Simulation summary

Within DFT-r2SCAN, HfO2 (P42/nmc) (-1% uniaxial strain along [110]) is found to have a minimum optical phonon frequency ω_min at the Γ point (imaginary modes negative) of 66.93 1/cm, an average high-frequency dielectric constant of 4.727, an orientation-averaged phonon thermal conductivity at room temperature of 4.350 W m-1 K-1, a phonon thermal conductivity perpendicular to the c-axis at room temperature of 4.737 W m-1 K-1, a lattice thermal conductivity parallel to c (300 K) of 3.575 W m-1 K-1 and an isotopically pure lattice thermal conductivity κ_pure at room temperature, averaged over x, y and z of 4.353 W m-1 K-1. Experimentally, unstrained HfO2 (monoclinic, P21/c) has a thermal conductivity of 1.67 W/(m K) (311 K). Experimentally, unstrained HfO2 (phase not stated) has an electronic permittivity of 4 (refractive index squared) and a thermal conductivity of 1.14 W/(m K) (298 to 698 K).
Within RPA@r2SCAN, the Ta-Nb-Ga compound TaNbGa (I4mm) is found to have an E_form of -0.21 eV per atom.
Within r2SCAN with HSE06 band edges, aluminum replacing beryllium in BeCN₂ (I4̄2d) is found to have a (+1/−1) defect level above the top of the valence band of 3.71 eV, a (+1/−1) defect level below the bottom of the conduction band of 2.10 eV, a (−1/−3) defect level above the top of the valence band of 4.97 eV and a (−1/−3) defect level below the bottom of the conduction band of 0.84 eV.
copper aluminum chloride (CuAlCl₄) (I4̄) was studied in LDA+U, where its average volume per atom equals 21.8 Å³ per atom. Experimentally, CuAlCl4 (Pna21) has a volume of 25.06 Å³/atom (293 K, diffraction).
indium zirconium selenide (InZrSe₂) (C2/m) was studied in r2SCAN+rVV10, where its distance between the nearest zirconium and selenium atoms equals 2.69 Å and its distance between the nearest indium and selenium atoms equals 3.13 Å.
the Ti-Ni-Al compound TiNi₂Al₃ (P4/mmm) was studied in DFT-r2SCAN, where its σ_abs/V for a small spherical nanoparticle in water at λ = 400–700 nm equals 17 μm²/μm³ and its σ_abs/V for a small spherical nanoparticle in water at λ = 700–1350 nm equals 5.8 μm²/μm³.
LiSr6CoTa4O18 (P-3) was studied in r2SCAN+rVV10, where its average volume per atom equals 12.4 Å³ per atom.
Within PBEsol, with HSE06's band energies, silver beryllium tin sulfide (Ag₂BeSnS₄) (I4̄) (carriers: electrons) is found to have an electron mobility along the highest-mobility axis (full matrix elements) of 400 cm²/(V s), a μe ⊥ c (tetragonal, trigonal or hexagonal) of 380 cm²/(V s), an electron mobility along [001] (tetragonal) or [0001] (trigonal or hexagonal) of 400 cm²/(V s), an n-type weighted mobility μn(md*/m0)^(3/2) of 43 cm²/(V s), an electron momentum scattering time of 54 fs and an abs(S) at ne = 10¹⁸ cm⁻³ (same model) of 270 μV/K.